Computed values

Compound  Space group  Case  Functional  Remark  Result  experiment
lithium peroxide  Immm, No. 71  -  hybrid DFT (HSE06)  -  theoretical minimum direct band gap 4.60 eV; theoretical fundamental gap including spin–orbit effects 4.08 eV  Li2O2 (P63/mmc): optical gap 3.0 eV (powder, 295 K, UV/Vis diffuse reflectance)
La5Pd2Al  I4/mcm  -  DFT (r2SCAN)  -  bulk modulus B 47 GPa  -
sodium lithium indium phosphide Na2LiInP2  Ibam, No. 72  -  HSE06, of the electrons alone, at long wavelengths  -  birefringence Δn 0.402; refractive index 2.624  -
strontium gallium oxide Sr3Ga4O9  P-1, No. 2  Mg on the Ga site (MgGa), site 2i at 0.39 0.17 0.8  r²SCAN with HSE06 band edges  -  luminescence band width at 300 K for capture of an electron by the defect with charge 0 0.65 eV  -
YRuAsO  P4/nmm  -  DFT (r2SCAN)  -  enthalpy of formation -2.06 eV per atom  -
TaPtCuZn intermetallic  F-43m, No. 216  -  hybrid DFT (HSE06)  without LO-TO splitting  highest Γ-point phonon frequency 178 cm⁻¹  -
KMgBr2Cl  P2_1/m, No. 11  -  DFT (r2SCAN)  -  hole effective mass in the Fröhlich model 4.2 mₑ; electron effective mass in the Fröhlich model 0.36 mₑ  -
HoAu  Cmcm  -  DFT (r2SCAN)  -  lightness (L*) 83; CIELAB a* 0.00; CIELAB b* 5; CIELAB chroma C* 5  -
tin(II) hydrogen phosphate  P2_1/c, No. 14  F on the O site (FO), site 4e at 0.49 0.08 0.77, in equilibrium with the phases into which the crystal would decompose  r²SCAN+rVV10 with HSE06 band edges  -  defect formation energy ΔH_D,q (q = +1, E_F = E_V) -1.29 eV; defect formation energy ΔH_D,q (q = -1, E_F = E_V) 3.15 eV  -
indium bismuth oxide InBiO2  R-3m, No. 166  -  optB86b-vdW  -  average volume per atom 17.0 Å3/atom  -
rubidium palladium fluoride Rb2PdF6  P-3m1, No. 164  -  r²SCAN+D3(BJ)  -  ε(0) 5.3  -
Nb2PtPd9 intermetallic  P4/mmm, No. 123  In on the Pd site (InPd) (site 3 of 4), 1 in 18  MS2  doubtful: it includes the strain energy of another functional's geometry  substitution energy E_sub 1.39 eV  -
Ce2MgNi2 intermetallic  P4/mbm, No. 127  -  DFT (r2SCAN)  One structure of this formula that might lie lower, Ce2MgNi2 (from the Materials Project, space group P2_1/c, with 40 atoms in its primitive cell), went uncalculated, so the energy above the hull may be too low  E above hull 64 meV per atom  -
Ag2CdGeTe4  I-4  -  r²SCAN+rVV10 and r²SCAN  -  elastic tensor component C16 -0.2 GPa  -
BiInO3  Pna21  +2.25% biaxial strain in the (100) plane  DFT (r2SCAN)  -  average volume per atom 14.5 Å3/atom  unstrained BiInO3 (Pna21): volume 13.99 Å³/atom (diffraction)
potassium chromium neptunium selenide K2CrNp2Se6  C2/m, No. 12  -  r²SCAN+rVV10  -  average volume per atom 29.6 Å3/atom  -